{"formula": "stannite Cu2CdSnS4", "xc": "DFT-r2SCAN", "300 K volume [Å^3/atom]": 21.42, "ρ(300 K) [g cm⁻³]": 4.71, "static bulk modulus B0 [GPa]": 72, "incompressibility at 0 K [GPa]": 70, "incompressibility at 300 K [GPa]": 69, "heat capacity Cp at 300 K [J/(mol K)]": 185.6, "experiment": "density 4.778 g/cm³ (stannite, 300 K, X-ray)"}
{"formula": "ordered inverse spinel Zn2SnO4", "sg": "P4122", "xc": "DFT-r2SCAN", "300 K volume [Å^3/atom]": 11.70, "ρ(300 K) [g cm⁻³]": 6.36, "static bulk modulus B0 [GPa]": 165, "incompressibility at 0 K [GPa]": 160, "incompressibility at 300 K [GPa]": 158, "heat capacity Cp at 300 K [J/(mol K)]": 139.3, "experiment": "Zn2SnO4 (inverse cubic spinel, Fd-3m): bulk modulus 150 GPa (300 K, high-pressure synchrotron powder XRD); Zn2SnO4 (spinel, Fd-3m): density 6.393 g/cm³ (X-ray density)"}
{"formula": "Gd3RuO7", "sg": "Cmc21", "xc": "DFT-r2SCAN", "300 K volume [Å^3/atom]": 13.26, "ρ(300 K) [g cm⁻³]": 7.80, "static bulk modulus B0 [GPa]": 123, "incompressibility at 0 K [GPa]": 121, "incompressibility at 300 K [GPa]": 118, "heat capacity Cp at 300 K [J/(mol K)]": 221, "experiment": "Gd3RuO7 (Cmcm): volume 13.11 Å³/atom (diffraction)"}
{"formula": "W2SeS3", "sg": "P-6m2", "xc": "r²SCAN+rVV10", "300 K volume [Å^3/atom]": 18.86, "ρ(300 K) [g cm⁻³]": 7.96, "static bulk modulus B0 [GPa]": 41, "incompressibility at 0 K [GPa]": 39, "incompressibility at 300 K [GPa]": 38, "heat capacity Cp at 300 K [J/(mol K)]": 130.2}
{"formula": "V5Sb4", "sg": "I4/m", "xc": "DFT-r2SCAN", "300 K volume [Å^3/atom]": 20.74, "ρ(300 K) [g cm⁻³]": 6.60, "static bulk modulus B0 [GPa]": 61, "incompressibility at 0 K [GPa]": 61, "incompressibility at 300 K [GPa]": 61, "heat capacity Cp at 300 K [J/(mol K)]": 216.0}
{"formula": "Gd3InO6", "sg": "R-3", "xc": "DFT-r2SCAN", "300 K volume [Å^3/atom]": 15.19, "ρ(300 K) [g cm⁻³]": 7.46, "static bulk modulus B0 [GPa]": 146, "incompressibility at 0 K [GPa]": 144, "incompressibility at 300 K [GPa]": 142, "heat capacity Cp at 300 K [J/(mol K)]": 209}
{"formula": "olivine Mg2GeO4", "xc": "DFT-r2SCAN", "300 K volume [Å^3/atom]": 11.04, "ρ(300 K) [g cm⁻³]": 3.98, "static bulk modulus B0 [GPa]": 121, "incompressibility at 0 K [GPa]": 117, "incompressibility at 300 K [GPa]": 115, "heat capacity Cp at 300 K [J/(mol K)]": 128.8, "experiment": "density 4.029 g/cm³ (olivine, single crystal, 298 K), bulk modulus 120 GPa (olivine, single crystal, 298 K, adiabatic); Mg2GeO4 (Fd-3m): volume 10.01 Å³/atom (diffraction)"}
{"formula": "Ru2TiSi", "sg": "Fm-3m", "xc": "DFT-r2SCAN", "300 K volume [Å^3/atom]": 13.33, "ρ(300 K) [g cm⁻³]": 8.66, "static bulk modulus B0 [GPa]": 266, "incompressibility at 0 K [GPa]": 262, "incompressibility at 300 K [GPa]": 258, "heat capacity Cp at 300 K [J/(mol K)]": 89.2}